Simulation summary

[DFT (r2SCAN)] GaLiSi [F-43m]: calculated density = 3.467 g cm⁻³, average nearest-neighbor distance ⟨d_NN⟩ = 2.535 angstrom, lattice constant a = 5.855 angstrom, average distance from the Ga site to its 4 nearest neighbors = 2.535 angstrom [observed: a = 6.091 Å (diffraction)]
[DFT (r2SCAN)] PbPd6Gd [Fm-3m]: calculated density = 12.17 g cm⁻³, energy relative to competing phases = 19 meV atom⁻¹, cohesive energy = 4.50 eV per atom, total density of states (TDOS) at E_F = 0.18 per eV per atom
[DFT (r2SCAN)] A-type lanthanum(III) oxide: calculated density = 6.59 g cm⁻³, energy relative to competing phases = -448 meV atom⁻¹, cohesive energy = 6.96 eV per atom [observed: density 6.51 g/cm³ (hexagonal, X-ray), cohesive energy 7.052 eV per atom (heats of formation)]
[DFT (r2SCAN)] Ti2ZrNbN4 [P4/mmm]: calculated density = 6.606 g cm⁻³, average nearest-neighbor distance ⟨d_NN⟩ = 2.155 angstrom, lattice constant a = 3.102 angstrom, unit cell dimension c = 8.774 angstrom, average distance from the Nb site to its 6 nearest neighbors = 2.186 angstrom
[DFT-PBE] YNb2Mo2N5 [R-3m]: calculated density = 8.07 g cm⁻³, energy relative to competing phases = 129 meV atom⁻¹, cohesive energy = 6.55 eV per atom, total density of states (TDOS) at E_F = 0.44 per eV per atom
[DFT (r2SCAN)] strontium orthosilicate [Fddd], NM calculation: calculated density = 4.20 g cm⁻³, cohesive energy = 6.05 eV per atom [observed: Sr2SiO4 (phase not stated): density 4.5 g/cm³]
[DFT (r2SCAN)] Sr4NiAg [Pmc21]: calculated density = 3.75 g cm⁻³, energy relative to competing phases = 51 meV atom⁻¹, cohesive energy = 2.51 eV per atom, total density of states (TDOS) at E_F = 0.73 per eV per atom
[DFT (r2SCAN)] strontium hydride fluoride [P4/nmm]: calculated density = 4.18 g cm⁻³, cohesive energy = 4.05 eV per atom
[DFT (r2SCAN)] Ni6H [P-31m]: calculated density = 8.98 g cm⁻³, energy relative to competing phases = 61 meV atom⁻¹, cohesive energy = 4.27 eV per atom, total density of states (TDOS) at E_F = 1.14 per eV per atom
[DFT (r2SCAN)] Rh2GdS [Cmcm]: calculated density = 8.78 g cm⁻³, energy relative to competing phases = 231 meV atom⁻¹, cohesive energy = 5.40 eV per atom, total density of states (TDOS) at E_F = 0.62 per eV per atom
[DFT-PBEsol] NiZr2 [I4/mcm]: calculated density = 7.546 g cm⁻³, average nearest-neighbor distance ⟨d_NN⟩ = 2.675 angstrom, lattice constant a = 6.424 angstrom, unit cell dimension c = 5.144 angstrom, average distance from the Ni site to its 10 nearest neighbors = 2.696 angstrom [observed: density 7.234 g/cm³ (single crystal, 293 K), a = 6.509, c = 5.259 Å (303 K, powder XRD)]
[DFT (r2SCAN)] Ca5Al2S8 [P-4]: calculated density = 2.36 g cm⁻³, cohesive energy = 4.74 eV per atom
[DFT (r2SCAN)] In2Sn17 [C2]: calculated density = 5.35 g cm⁻³, energy relative to competing phases = 65 meV atom⁻¹
[r²SCAN+rVV10] PdCs2As2 [Cmcm]: calculated density = 5.50 g cm⁻³, energy relative to competing phases = 223 meV atom⁻¹, cohesive energy = 2.86 eV per atom, total density of states (TDOS) at E_F = 0.82 per eV per atom
[DFT-PBE] Ni11Ta4 [C2/m]: calculated density = 12.08 g cm⁻³, energy relative to competing phases = 8 meV atom⁻¹, cohesive energy = 6.01 eV per atom, total density of states (TDOS) at E_F = 0.41 per eV per atom
[DFT (r2SCAN)] Cr3O8 [P-3]: calculated density = 3.09 g cm⁻³, cohesive energy = 4.78 eV per atom